Task: estimate the r2SCAN shifted to the HSE06 gap + SOC result for RbBi3O4Br2 in Amm2.
Answer: refractive index at 589 nm (along a) 2.39, refractive index at 589 nm (along b) 2.40 and refractive index at 589 nm (along c) 2.18

Q: What does r2SCAN+rVV10 give for Rb3K3HgBr8 in R-3m?
A: The field gradient Vzz (Rb) is -2.66 ×10²¹ V/m², the field gradient's asymmetry (Rb) is 0.91, the quadrupole coupling size (Rb) is 8.60 MHz, the highest NQR line (Rb) is 4.86 MHz, the field gradient Vzz (K) is 0.99 ×10²¹ V/m² and the field gradient's asymmetry (K) is 0.56.

Task: estimate the r2SCAN meta-GGA result for magnesium orthotitanate in Pbam.
Answer: bulk modulus 160 GPa
Measurements on Mg2TiO4 (cubic inverse spinel, Fd-3m) find a bulk modulus of 148 GPa (powder, 300 K, high-pressure XRD).

Q: What does r2SCAN meta-GGA give for Mg4Pd3Pt in R-3m?
A: The interband ε2 (0.5 eV) is 122, the interband ε2 (0.75 eV) is 28, the interband ε2 (1 eV) is 14, the interband ε2 (1.25 eV) is 9.9, the interband ε2 (1.5 eV) is 10 and the interband ε2 (2 eV) is 9.4.

Task: estimate the r2SCAN meta-GGA result for HfCuAl in P-62m.
Answer: shear modulus 88.1 GPa, Young's modulus 219 GPa, Poisson ratio 0.24, density 9.28 g/cm³, hydrostatic bulk modulus 142 GPa and universal anisotropy index 0.36

Q: What does r2SCAN meta-GGA give for Ca2RhN2 in I4/mmm?
A: The mean Bader basin volume (Ca) is 12.4 Å³, the mean Bader basin volume (Rh) is 22.4 Å³ and the mean Bader basin volume (N) is 16.0 Å³.

Task: estimate the r2SCAN+rVV10 result for C26H24N2NiO2S4 in P-1.
Answer: electron effective mass 37.00 electron masses

Q: What does r2SCAN meta-GGA give for YCuF5 in C2/c?
A: The elastic constant (C44) is 27.4 GPa, the elastic constant (C55) is 57.2 GPa, the elastic constant (C66) is 17.0 GPa, the elastic constant (C15) is 58.8 GPa, the elastic constant (C25) is -25.1 GPa and the elastic constant (C35) is -19.6 GPa.